{"formula": "SrAlNbO5", "sg": "C2/c", "case": "(10-2) surface, ending in 2 O over SrAlNbO, from the bulk band edges", "xc": "r2SCAN", "conduction band minimum below the vacuum level [eV]": 3.3}
{"formula": "gallium phosphide", "case": "interstitial arsenic diffusion, zinc-blende, singly negative", "xc": "RPA+ on r²SCAN's orbitals", "migration energy barrier for 3D percolation [eV]": 1.05}
{"formula": "Ce5 Tl3", "sg": "I4/mcm, No. 140", "xc": "r2SCAN", "net magnetization [Bohr magnetons per atom]": 0.8}
{"formula": "Bi3 La1 Te6", "sg": "P21/m, No. 11", "xc": "r²SCAN+rVV10", "electric field gradient (EFG) Vzz at lanthanum nuclei [×10²¹ V/m²]": -3.18, "asymmetry parameter of the electric field gradient at La": 0.26, "La NQCC (absolute value) [MHz]": 15.8, "La NQR frequency ν_NQR (highest line) [MHz]": 3.37}
{"formula": "CrTiMoO6", "sg": "P42nm", "xc": "r²SCAN+U", "FM stabilisation energy against the most favourable competing order [meV per magnetic atom]": 12}
{"formula": "Br2 I1 Mn1", "sg": "Cm, No. 8", "xc": "r²SCAN+U+rVV10", "density of states at the Fermi level [per eV per atom]": 0.55}
{"formula": "Ge1 O8 S1 Se1", "sg": "Cm, No. 8", "xc": "HSE06+D3", "remark": "doubtful: it relaxed to a cell whose proportions differ from the given one's by over 8%", "volume per atom [Å^3/atom]": 14}
{"formula": "Cl6 Sn1 Ti1", "sg": "Fm-3m, No. 225", "xc": "HSE06+BSE", "Eb (lowest direct exciton) [eV]": 0.615}
{"formula": "La438", "sg": "I4/mmm, No. 139", "xc": "r²SCAN+U", "mean onsite force constant of the lanthanum atoms [N/m]": 180, "mean onsite force constant of the nickel atoms [N/m]": 174, "mean onsite force constant of the oxygen atoms [N/m]": 132}
{"formula": "Mg1 Rh1 Si3", "sg": "Imm2, No. 44", "xc": "r2SCAN", "unscreened free-electron (Drude) plasma energy [eV]": 4.26, "lowest bare plasma energy over all polarisations [eV]": 3.90, "lowest-energy plasmon [eV]": 18.40, "solar absorptance at zero transmittance [%]": 41, "visible light transmittance of a 10 nm film [%]": 19, "width of the energy range where the principal components of Re ε differ in sign [eV]": 0.00}
{"formula": "YSi4B18C", "sg": "C2/m", "xc": "r2SCAN", "volume per atom [Å^3/atom]": 10}
{"formula": "ZnHfN2", "sg": "I41/amd", "case": "(001) surface, ending in N over ZnHf", "xc": "r2SCAN", "E − E_VBM of occupied surface states [eV]": 0.34, "empty surface state depth below EC [eV]": 0.19, "half the trace of the surface stress tensor (tensile positive) [N/m]": 3.9}
{"formula": "ScMoO4Br", "sg": "C2/m", "xc": "r2SCAN", "electron effective mass me* along the b direction [mₑ]": 0.98, "me* (3° from [100]) [mₑ]": 1.2, "electron effective mass at 3° from c* [mₑ]": 6.3}
{"formula": "In4Al2P5As", "sg": "Pmm2", "case": "Ti substituting for Al (site 1 of 2), 1 in 4", "xc": "r2SCAN", "substitutional energy [eV]": 0.5}
{"formula": "Ir1 Ni1 O6 Sb1", "sg": "P42nm, No. 102", "xc": "r²SCAN+U", "⟨q_Bader⟩(Ni) [e]": 1.42, "⟨q_Bader⟩(Ir) [e]": 2.11, "⟨q_Bader⟩(Sb) [e]": 3.03, "⟨q_Bader⟩(O) [e]": -1.09}
{"formula": "Ag2 Cr3 Nb1 S8", "sg": "P2/m, No. 10", "xc": "r2SCAN", "antiferromagnetic ordering temperature [K]": 97, "mean-field transition temperature TMF [K]": 142, "ΘCW [K]": 27, "energy width of the spin-wave spectrum [meV]": 35, "maximum magnon velocity v_max [km/s]": 7.8, "lowest spin-wave speed c_min [km/s]": 3.1}
{"formula": "As1 Bi1 Sb1", "sg": "Cm, No. 8", "xc": "r²SCAN+rVV10", "distance between the nearest antimony and arsenic atoms [Å]": 2.71, "distance between the nearest bismuth and arsenic atoms [Å]": 2.81, "dNN(Sb–Sb) [Å]": 2.90}
{"formula": "Mg1 Rh1 Ti1 Zn1", "sg": "P4mm, No. 99", "xc": "r2SCAN", "ρ × λ (worst axis) [×10⁻¹⁶ Ω m²]": 18.8}
{"formula": "Ge6 Hf2 Nb1", "sg": "C222, No. 21", "xc": "r2SCAN", "average QTAIM atomic volume of Hf [Å^3]": 14.1, "average QTAIM atomic volume of Nb [Å^3]": 15.3, "average QTAIM atomic volume of Ge [Å^3]": 18.3}
{"formula": "glassy Sn15.8In14.4Ga6.6O63.2", "xc": "r2SCAN", "remark": "a learned potential made the glass", "static dielectric constant ε0": 14.663}
{"formula": "Hf5NiSn3", "sg": "P63/mcm", "case": "(10-11) surface, ending in Sn over Hf", "xc": "r2SCAN", "workfunction [eV]": 4.0}
{"formula": "Co1 Hf1 Mg1 Rh1", "sg": "P4mm, No. 99", "xc": "r2SCAN", "normalized volume derivative of the magnetic moment, (V/M)(dM/dV)": 2.49, "inverse volume compressibility [GPa]": 123}
{"formula": "LaAuH", "sg": "P4/nmm", "xc": "r2SCAN", "occupation n_5d per La atom": 2.1, "mean energy of the filled lanthanum 5d states measured from the Fermi level [eV]": -3.03, "occupation n_4f per La atom": 0.2, "mean energy of the filled lanthanum 4f states measured from the Fermi level [eV]": -2.96, "occupation n_5d per Au atom": 9.6, "mean energy of the filled gold 5d states measured from the Fermi level [eV]": -4.64}
{"formula": "Sr2SeS2", "sg": "C2/m", "case": "on the lattice of Ba2SeS2", "xc": "PBEsol", "remark": "without LO-TO splitting", "ω_max(Γ) [cm-1]": 225}
{"formula": "Sr0.5Ca0.5HfO3/Sr0.5Pb0.5HfO3 on KNbO3(001)", "xc": "a dielectric-dependent hybrid + spin-orbit coupling", "valence band discontinuity ΔEv (positive if higher in Sr0.5Ca0.5HfO3) [eV]": -1.106, "calculated Eg(Sr0.5Ca0.5HfO3) [eV]": 6.448, "calculated Eg(Sr0.5Pb0.5HfO3) [eV]": 3.891}
{"formula": "rock-salt titanium nitride", "sg": "Fm-3m, No. 225", "xc": "MEAM (force field)", "volume per atom [Å^3/atom]": 10, "experimental value": "volume 9.51 Å³/atom (diffraction)"}
{"formula": "Tl2AgCuCl5", "sg": "Cmc21", "xc": "r²SCAN+U+rVV10", "Tl 6s contribution to N(EF) in states per eV per Tl atom": 0.40, "Tl 6p contribution to N(EF) in states per eV per Tl atom": 0.033, "Ag 4d contribution to N(EF) in states per eV per Ag atom": 0.90, "Cu 3d contribution to N(EF) in states per eV per Cu atom": 0.59, "Cl 3p contribution to N(EF) in states per eV per Cl atom": 0.48}
{"formula": "K2HfHF5", "sg": "Amm2", "case": "at 16 GPa", "xc": "r2SCAN", "remark": "doubtful: two programs disagree under PBEsol", "n at 193 nm": 2.200}
{"formula": "Al3 Co1 Ni1 Pt1", "sg": "P4/mmm, No. 123", "case": "substitutional palladium on the nickel site, 1 in 8", "xc": "r²SCAN+rVV10", "near-Fermi-level density of states (DOS, window half-width ≈ 0.4 eV) [states/eV per atom]": 0.413}
{"formula": "PmBiPa2O8", "sg": "Pmmm", "xc": "r²SCAN shifted to the HSE06 gap", "refractive index along the a axis at 589 nm": 2.38, "index of refraction for b-polarized light (589 nm)": 2.39, "refractive index at 589 nm for light polarized along c": 2.38}
{"formula": "η′-Cu6Sn5", "case": "interstitial copper diffusion, path: the easiest", "xc": "r²SCAN on a learned potential's paths", "migration energy ΔEm [eV]": 1.20}
{"formula": "ordered Ba0.2Ca0.8", "sg": "R-3m, No. 166", "xc": "r2SCAN", "electric field gradient (EFG) Vzz at barium nuclei [×10²¹ V/m²]": -13.1, "asymmetry parameter of the electric field gradient at Ba": 0.00, "Ba NQCC (absolute value) [MHz]": 75.0, "Ba NQR frequency ν_NQR (highest line) [MHz]": 37.5}